tetragonal GdPt4Cd2 in I4/mmm, tetragonal | r2SCAN meta-GGA | volume 19 Å³ per atom
VTiSi4 in F222 | DFT (PBEsol) | volume 13 Å³ per atom
cubic TlMgAlF6 in F-43m, cubic | r2SCAN meta-GGA | volume 13 Å³ per atom
tetragonal Li2CN2 in I4/mmm, tetragonal, at 3 GPa | rSCAN | volume 11 Å³ per atom [measured: Li2CN2 (I4/mmm) at ambient pressure: volume 11.78 Å³/atom (diffraction)]
hexagonal TiSSe in P63mc, hexagonal | PBE+D3(BJ) | volume 20 Å³ per atom
hexagonal Li4Pd3Ag in P-6m2, hexagonal | r2SCAN meta-GGA | volume 14 Å³ per atom
KSnAs3O6 in R3 | r2SCAN meta-GGA | volume 24 Å³ per atom
tetragonal Sm2ThAlC in P4/mmm, tetragonal | r2SCAN meta-GGA | volume 25 Å³ per atom
L12 Ni3Si | DFT (PBE) | volume 11 Å³ per atom
ZnTe | r²SCAN+rVV10 | volume 28 Å³ per atom [measured: volume 28.22 Å³/atom (diffraction)]
monoclinic ScOF | r²SCANh | volume 11 Å³ per atom [measured: volume 11.46 Å³/atom (diffraction)]
triclinic Lu3TaO7 in P-1, triclinic | r²SCANh | volume 13 Å³ per atom
monoclinic NiMnSe3 in P21/c, monoclinic | r²SCAN+rVV10 | volume 20 Å³ per atom
B2 RuAl in Pm-3m, cubic, -1.5% biaxial strain in the (111) plane | DFT (PBEsol) | volume 13 Å³ per atom [measured: unstrained RuAl (Pm-3m): volume 13.39 Å³/atom (diffraction)]
trigonal TaTiC in P3m1, trigonal | PET-OMAD-S (machine-learned potential) | volume 13 Å³ per atom
SrCoGe2O6 in R3 | r²SCAN+U | volume 11 Å³ per atom
tetragonal Zr4Ir4Si7 in I4/mmm, tetragonal | r2SCAN meta-GGA | volume 16 Å³ per atom
tetragonal SrRh2P2 in I4/mmm, tetragonal | DFT (PBEsol) | volume 18 Å³ per atom
hexagonal RbLiO in P63/mmc, hexagonal | r2SCAN meta-GGA | volume 15 Å³ per atom [measured: RbLiO (Pnma): volume 17.11 Å³/atom (diffraction)]
TlOCl in Pmmn | r2SCAN meta-GGA | volume 22 Å³ per atom
Ni6SnSe2 in I4mm | r2SCAN meta-GGA | volume 14 Å³ per atom
CdZnSeTe in P3m1 | DFT-LDA | volume 27 Å³ per atom
Mg2Mn3O8 in R-3m | r²SCAN+U | volume 10 Å³ per atom
orthorhombic CaPd2P2 in Fmmm, orthorhombic | PET-OMAD-S (machine-learned potential) | volume 16 Å³ per atom
hexagonal TiMoB4 in P6/mmm, hexagonal | DFT (PBEsol) | volume 8 Å³ per atom
MgIn2Sb in Cm | DFT (PBEsol) | volume 25 Å³ per atom
cubic FeRhGe in F-43m, cubic | r2SCAN meta-GGA | volume 16 Å³ per atom
KPtSi in Pnma | DFT (PBEsol) | volume 28 Å³ per atom
wurtzite BP in P63mc, at 6 GPa | DFT (PBEsol) | volume 11 Å³ per atom [measured: BP (F-43m) at ambient pressure: volume 11.68 Å³/atom (diffraction)]
hexagonal PbS in P63/mmc, hexagonal | r²SCAN+rVV10 | volume 26 Å³ per atom [measured: PbS (Fm-3m): volume 25.86 Å³/atom (120 K, diffraction)]
tetragonal Rb2TaNF4 in P4mm, tetragonal | r²SCAN+rVV10 | volume 19 Å³ per atom
hexagonal Fe3N in P6322, hexagonal | DFT (PBE) | volume 10 Å³ per atom [measured: volume 10.58 Å³/atom (diffraction)]